Computed values

compound; symmetry; functional; result; expt.
NiSi; Pmmn; r2SCAN; "bare conduction-electron plasma energy E_p 5.11 eV; minimum unscreened plasma energy over polarizations 4.85 eV; energy of the lowest-lying plasmon 21.47 eV; solar-weighted absorptance of an optically thick sample 46 %; luminous transmittance T_lum for a 10 nm thin film 23 %; hyperbolic window width 0.00 eV"; NiSi (Pnma): plasma energy = 3.8 eV (Drude fit to optical constants)
ZrNbGeC; P-3m1; r2SCAN; "bare conduction-electron plasma energy E_p 4.13 eV; minimum unscreened plasma energy over polarizations 3.22 eV; energy of the lowest-lying plasmon 19.62 eV; solar-weighted absorptance of an optically thick sample 45 %; luminous transmittance T_lum for a 10 nm thin film 23 %; hyperbolic window width 0.00 eV"; -
Sr3Mn2GaO9; P-3m1; r2SCAN+U; "bare conduction-electron plasma energy E_p 1.85 eV; minimum unscreened plasma energy over polarizations 1.78 eV; energy of the lowest-lying plasmon 0.92 eV; width of the transparent region above the plasmon frequency 0.95 eV; solar-weighted absorptance of an optically thick sample 78 %; luminous transmittance T_lum for a 10 nm thin film 68 %"; -
Nb2Mo8Ga; C2/m; r2SCAN; "bare conduction-electron plasma energy E_p 3.68 eV; minimum unscreened plasma energy over polarizations 3.08 eV; energy of the lowest-lying plasmon 11.92 eV; −Re(ε)/Im(ε) at a wavelength of 633 nm 0.09; solar-weighted absorptance of an optically thick sample 34 %; luminous transmittance T_lum for a 10 nm thin film 13 %"; -
Sr2In2Bi2P; C2/m; r2SCAN+rVV10; "bare conduction-electron plasma energy E_p 4.39 eV; minimum unscreened plasma energy over polarizations 1.09 eV; energy of the lowest-lying plasmon 11.80 eV; solar-weighted absorptance of an optically thick sample 43 %; hyperbolic window width 0.80 eV"; -
MgGa5; Cmmm; r2SCAN; "bare conduction-electron plasma energy E_p 9.54 eV; minimum unscreened plasma energy over polarizations 8.87 eV; energy of the lowest-lying plasmon 13.67 eV; −Re(ε)/Im(ε) at a wavelength of 633 nm 2.5; solar-weighted absorptance of an optically thick sample 10 %; luminous transmittance T_lum for a 10 nm thin film 9 %"; -
Sr2Ni3CuGe2; P3m1; r2SCAN; "bare conduction-electron plasma energy E_p 4.97 eV; minimum unscreened plasma energy over polarizations 0.80 eV; energy of the lowest-lying plasmon 12.24 eV; −Re(ε)/Im(ε) at a wavelength of 633 nm 0.28; solar-weighted absorptance of an optically thick sample 43 %; luminous transmittance T_lum for a 10 nm thin film 43 %"; -
ZrTi3As2; I4mm; r2SCAN; "bare conduction-electron plasma energy E_p 3.51 eV; minimum unscreened plasma energy over polarizations 2.09 eV; energy of the lowest-lying plasmon 18.98 eV; −Re(ε)/Im(ε) at a wavelength of 633 nm 0.11; solar-weighted absorptance of an optically thick sample 44 %; luminous transmittance T_lum for a 10 nm thin film 28 %"; -
TbFe4Al8; I4/mmm; r2SCAN; "bare conduction-electron plasma energy E_p 3.93 eV; minimum unscreened plasma energy over polarizations 3.04 eV; energy of the lowest-lying plasmon 17.34 eV; −Re(ε)/Im(ε) at a wavelength of 633 nm 0.00; solar-weighted absorptance of an optically thick sample 44 %; luminous transmittance T_lum for a 10 nm thin film 29 %"; -
Ta7Mo; Cmmm; r2SCAN; "bare conduction-electron plasma energy E_p 7.20 eV; minimum unscreened plasma energy over polarizations 6.54 eV; energy of the lowest-lying plasmon 22.15 eV; −Re(ε)/Im(ε) at a wavelength of 633 nm 0.14; solar-weighted absorptance of an optically thick sample 34 %; luminous transmittance T_lum for a 10 nm thin film 32 %"; -
Sr2RhPd3In4; P-4m2; r2SCAN; "bare conduction-electron plasma energy E_p 4.20 eV; minimum unscreened plasma energy over polarizations 3.69 eV; energy of the lowest-lying plasmon 10.62 eV; −Re(ε)/Im(ε) at a wavelength of 633 nm 1.1; solar-weighted absorptance of an optically thick sample 30 %; luminous transmittance T_lum for a 10 nm thin film 40 %"; -
Ca3MgCu2; C2/m; r2SCAN; "bare conduction-electron plasma energy E_p 3.60 eV; minimum unscreened plasma energy over polarizations 3.27 eV; energy of the lowest-lying plasmon 9.75 eV; −Re(ε)/Im(ε) at a wavelength of 633 nm 1.3; solar-weighted absorptance of an optically thick sample 27 %; luminous transmittance T_lum for a 10 nm thin film 49 %"; -